Simulation summary

Se4 Sr2 Zr1 (No. 55) was studied in r²SCAN+rVV10, where its volume per atom equals 28 Å^3/atom. Be15 Ge15 N32 Sc2 (No. 1) was studied in r²SCANh, where its volume per atom equals 9 Å^3/atom. Sc6PdGa3 (P21/m) was studied in r2SCAN, where its volume per atom equals 20 Å^3/atom. fluorite-type CoSi₂ was studied in SG4, where its volume per atom equals 12 Å^3/atom. As measured, it has a volume of 12.87 Å³/atom (diffraction).